Simulation summary

* Na₃KH₄ [Pm-3m]: HSE06@PBE theoretical band gap Eg 3.98 eV
* CoNpC₂ [P4/nmm]: DFT-r2SCAN mass density 11.66 g/cm3, atomisation energy per atom 6.22 eV atom⁻¹, total DOS at the Fermi energy 0.567 per eV per atom
* cubic perovskite cesium tin tribromide: PBEsol, harmonic PBEsol frequency of the lowest zone-center optical mode (imaginary given as negative) 12 cm-1, highest Γ-point phonon frequency without LO-TO splitting (PBEsol) 73 cm-1, PBEsol frequency of the softest cell-doubling mode (negative values denote imaginary modes) -23 cm-1, most negative imaginary-mode wavenumber calculated with the PBEsol functional (0 if none) -23 cm-1, maximum phonon frequency (PBEsol) 174 cm-1, octahedral tilt mode frequency (PBEsol, negative if imaginary) -23 cm-1
* PdRhScSb [F-43m]: DFT-r2SCAN bulk modulus K 147 GPa
* BeNaN [P6₃/mmc]: r2SCAN+rVV10 mass density 2.59 g/cm3, energy above the convex hull of competing phases 67 meV atom⁻¹, atomisation energy per atom 3.98 eV atom⁻¹
* InMgN [P4/nmm]: r2SCAN+rVV10 theoretical band gap Eg 0.00 eV
* BaYO₄B [P-6]: DFT-r2SCAN E_f -3.29 eV atom⁻¹
* LiMnO2 [Pmma]: r2SCAN+U mass density 4.39 g/cm3, energy above the convex hull of competing phases 63 meV atom⁻¹; vs measured: LiMnO2 (orthorhombic, Pmmn): density = 4.2 g/cm³
* RbSb2O3Br [R3m]: DFT-HSE06 theoretical band gap Eg 3.99 eV
* calcium imide [R3m]: optB86b-vdW magnetization M 0.00 μB per atom
* α-molybdenum diboride, at 16 GPa: DFT-r2SCAN volume per atom 8.3 Å^3/atom; vs measured: MoB2 (P6/mmm) at ambient pressure: volume = 8.14 Å³/atom (diffraction)
* WNbC [P4/nmm]: DFT-r2SCAN E_f -0.43 eV atom⁻¹